DFT results

r2SCAN+rVV10 run on Mg₂HgTe₃ in Cc, at T = 300 K finished: median free path (heat carriers) = 75 nm, median speed (heat carriers) = 1.5 km/s, median lifetime (heat carriers) = 42 ps
r2SCAN+rVV10 run on PtVTe₄ in P2/m finished: plasma frequency = 2.75 eV, rms Fermi velocity = 4.43 ×10⁵ m/s, resistivity times mean free path = 31.1 ×10⁻¹⁶ Ω m², lowest plasma frequency = 1.87 eV, highest plasma frequency = 3.18 eV, resistivity times mean free path along best axis = 23.2 ×10⁻¹⁶ Ω m²
DFT (r2SCAN) run on AgGa₅Al₄ in C2/m finished: elastic constant (C46) = 4.3 GPa
DFT (r2SCAN) run on Ca12Cu6In in Im-3 finished: bulk modulus = 28 GPa
DFT (r2SCAN) run on MgMnO₂ in P2₁/m finished: mean electron effective mass = 0.36 m_e
DFT (r2SCAN) run on MnRh₂Te₂Se₂ in C2/m finished: states at the Fermi level = 0.070 per eV per atom
r2SCAN with HSE06 band edges run on InSbO₄ (indium antimonate) in P2₁/c, interstitial H atom (Hᵢ), under the most favorable growth conditions for the defect finished: formation energy with Fermi level in mid gap = -0.77 eV
r2SCAN+rVV10 and r2SCAN run on ZnC₈O₄F₄·4H₂O in P-1 finished: electron Frohlich coupling = 6.16, hole Frohlich coupling = 9.71, mean longitudinal polar phonon = 59 meV
r2SCAN+rVV10 run on Rb₂CdCl₂F₂ in I4/mmm finished: vibrational free energy (50 K) = 26 meV/atom, vibrational free energy (100 K) = 21 meV/atom, vibrational free energy (200 K) = -2 meV/atom, vibrational free energy (298 K) = -36 meV/atom, vibrational free energy (600 K) = -185 meV/atom, vibrational free energy (1000 K) = -441 meV/atom
DFT (r2SCAN) run on crystalline Ti3WN4 on amorphous ZrO2 with 4.5 O/nm² between them (remark: a learned potential made the glass; this method failed its lab check) finished: effective work function = 4.575 eV
r2SCAN+U run on Ag₃Ni₃PtO₈ in C2/m finished: net magnetic moment = 0.20 μB/atom
DFT (r2SCAN) run on Zr₂TaNb₆Pb in P4/mmm finished: formation energy = -0.03 eV/atom
r2SCAN+rVV10 run on face-centered cubic Pt(110)/orthorhombic LaAsTe(001) interface (remark: this method failed a lab check: work of separation) finished: work of separation = 2.56 J/m²
rev-vdW-DF2 run on NbMoS₃Se in P3m1, uniaxial [11-20] strain of -0.75% finished: volume = 19.4 Å³/atom
r2SCAN+rVV10 run on AgAl₅Te₈ in P-42m, at T = 300 K finished: lattice thermal conductivity (a) = 3.5 W/(m K), lattice thermal conductivity (b) = 3.5 W/(m K), lattice thermal conductivity (c) = 1.1 W/(m K)
DFT (r2SCAN) run on TiV2Al3 in Cmmm finished: plasma frequency = 3.12 eV, rms Fermi velocity = 3.38 ×10⁵ m/s, resistivity times mean free path = 18.6 ×10⁻¹⁶ Ω m², lowest plasma frequency = 2.13 eV, highest plasma frequency = 3.93 eV, resistivity times mean free path along best axis = 12.7 ×10⁻¹⁶ Ω m²
DFT (r2SCAN) run on YRu2Ga2B in P4/mmm finished: reflectance (450 nm) = 38 %, reflectance (550 nm) = 43 %, reflectance (633 nm) = 45 %, reflectance (650 nm) = 44 %
DFT (r2SCAN) run on Zr₂CN in Pmmn, superlattice, 2/2 stacking finished: volume = 12.6 Å³/atom
DFT (r2SCAN) run on Nb₆WMo₅ in Immm finished: unscreened plasma energy of free electrons = 7.94 eV, least unscreened plasma energy over polarisations = 7.66 eV, lowest plasmon = 10.71 eV, plasmonic quality −ε1/ε2 at 633 nm = 0.18, sunlight absorbed by an opaque piece = 32 %, daylight through a 10 nm film = 21 %
hybrid DFT (HSE06) run on Ba₃Sr₃Sb₂N₂ in P6₃/mmc, interstitial H atom (Hᵢ) finished: transition level above valence band (+1/-1) = 1.24 eV, transition level below conduction band (+1/-1) = 0.11 eV
r2SCAN0 run on Be₃Al₂Si₆O₁₈ beryl finished: computed least direct gap = 8.53 eV; vs measured: band gap 8.9 eV (single crystal, 300 K, estimate from VUV reflection and luminescence excitation spectra)
r2SCAN+rVV10 run on LaLuAl₂O₆ in Imm2 finished: volume = 10.4 Å³/atom
r2SCAN+U run on Pb₃CdRu₄O₁₄ in R-3m finished: formation energy = -1.15 eV/atom
hybrid DFT (HSE06) run on MgAlH₅ in C222₁ finished: computed band gap = 4.39 eV